DFT results

[HSE06] Ba2PaZrO6 (space group P4/mmm): calculated energy gap = 0.00 eV
[WC] ScAg2In4 (space group P4/mmm): calculated energy gap = 0.00 eV
[PBEsol+SOC] GdPdGa (space group P-62m): calculated energy gap = 0.00 eV
[optB88-vdW] TiW5Al2C4 (space group P3m1): calculated energy gap = 0.00 eV
[HSE06] Y6Ge3TeSe2 (space group C2/m): calculated energy gap = 0.00 eV
[HSE06] BeB2S4 (space group I-4): calculated energy gap = 3.29 eV
[r2SCAN] PdPt5 (space group Cmmm): calculated energy gap = 0.00 eV
[HSE06] Sc2CH2 (space group P-3m1), +0.5% biaxial strain in the (0001) plane: calculated energy gap = 0.00 eV
[vdW-DF3-opt1] AgCuHgGeTe4 (space group I-4): calculated energy gap = 0.00 eV
[HSE12s] MgAuBiTe3 (110) surface (space group P21/m), 7.8 Å slab: calculated energy gap = 1.48 eV
[TPSSh] LiSr2CuSb2 (space group P-6m2), cell parameters taken from LiSr2CuAs2: calculated energy gap = 0.51 eV
[HSE06] Ba5As2O2 (space group Ima2): calculated energy gap = 1.74 eV
[r2SCAN] Ir2Zn2B (space group P4/mbm): calculated energy gap = 0.00 eV
[HSE06] CdxZn1−xS (x = 0.75) (space group P63mc), disordered solid solution: calculated energy gap = 2.43 eV
[r2SCAN+rVV10] BaHfS3 (space group R-3): calculated energy gap = 2.87 eV
[PBEsol+DMFT] Ti2WCu (space group P4/mmm): calculated energy gap = 0.00 eV
[HSE06] Pd2InBi (space group Pbcm): calculated energy gap = 0.00 eV
[r2SCANh] CuZn7Al7GeP8S8 (space group R3m): calculated energy gap = 1.69 eV
[PBEsol+D3] RbNaHg2Br6 (space group R-3), (11-20) surface, 3.6 Å film (remark: doubtful: the cells may differ in a second way, such as a distortion that only some of them made, so their differences needn't come from the stated change): calculated energy gap = 3.01 eV
[HSE06] ThTi2O6 (space group C2/c): calculated energy gap = 4.97 eV
[evGW0@r2SCAN] Sn2Pb2S2TeSe (space group Pm), +2.4% uniaxial strain along [100], other dimensions held: calculated energy gap = 1.14 eV
[HSE06+D3] C6HI2N3O6 (space group C2): calculated energy gap = 3.05 eV
[DD-r2SCANH with spin-orbit coupling] BiScO4 (space group Cmmm): calculated energy gap = 2.25 eV
[HSE06] SnGe4C (space group Cm), -1% uniaxial strain parallel to [001]: calculated energy gap = 0.00 eV
[HSE06] Bi6Sb4SeS (space group C2/m): calculated energy gap = 0.00 eV
[HSE06] NbW4V5 (space group P4/mmm): calculated energy gap = 0.00 eV
[HSE06] Y2NiPtO6 (space group P21/c): calculated energy gap = 3.49 eV
[HSE06] MoSSe (space group R3m), random alloy: calculated energy gap = 1.46 eV; vs measured: MoSSe (P3m1): band gap = 1.96 eV (film, 1 layer, 13 K, scanning tunnelling spectroscopy)
[TASK] NaAgBaFeV2O8 (space group P3m1), +1% equibiaxial strain in (0001) (remark: doubtful: a missing or small moment may come from starting with too little spin, or none): calculated energy gap = 1.45 eV
[HSE06] ZrMoWO8 (space group Cm), +0.75% uniaxial strain along [010]: calculated energy gap = 4.20 eV
[GW (G₀W₀@r2SCAN)] YBiO4 (space group P2/c): calculated energy gap = 2.27 eV
[PBE0] Na4Al2TaNbO10 (space group Pm): calculated energy gap = 4.87 eV